Simulation summary

| Crystal | Space group | Case | experiment | Functional | Average volume per atom [Å³/atom] |
|---|---|---|---|---|---|
| ZrSe₃ | P2₁/m, monoclinic | - | volume 23.74 Å³/atom (diffraction) | optB86b-vdW | 23.8 |
| BiCu4O3 | P-1 | - | - | r²SCAN+rVV10 | 13.2 |
| TcSr₃O₆ | P2₁/c, monoclinic | - | - | DFT-r2SCAN | 14.6 |
| C7H3ClN2O2 | P-1 | at 1.5 GPa | C7H3ClN2O2 (P-1) at ambient pressure: volume 12.91 Å³/atom (294 K, diffraction) | rVV10 | 11.1 |
| ordered Cs₁.₅Li₀.₅CoBr₄ | P3̄m1, trigonal | - | - | r²SCAN+U+rVV10 | 34.2 |
| InZnRh₄Sc₂ | R3̄m, rhombohedral | - | - | DFT-r2SCAN | 15.6 |
| Li2W4O8I3Br7 | P-1 | - | - | r²SCAN+rVV10 | 22.8 |
| double perovskite Ba2FeMoO6 | Fm-3m | - | volume 13.13 Å³/atom (diffraction) | DFT-r2SCAN | 13.1 |
| Ta4Ti3 | P6/mmm | - | - | PET-MAD-S 1.6 (machine-learned potential) | 17.7 |
| AgI₃ | R3̄m, rhombohedral | - | - | BEEF-vdW | 42.6 |
| LiAu₃ | P4/mmm, tetragonal | - | LiAu3 (Pm-3m): volume 15.68 Å³/atom (diffraction) | DFT-HSE06 | 16.4 |
| ordered In₀.₅Al₀.₅BN₂ | Pm, monoclinic | uniaxial [001] strain of -0.75% | - | MS1 | 9.0 |
| BaLaPuO6 | P-31c | - | - | r²SCAN+U | 18.3 |
| ZnIrCa₂ | Amm2, orthorhombic | - | - | DFT-r2SCAN | 23.8 |
| Ga₃Rh₂La | Cmcm, orthorhombic | - | - | DFT-r2SCAN | 18.2 |
| AgNiTi | I4mm, tetragonal | - | - | DFT-PBEsol | 14.2 |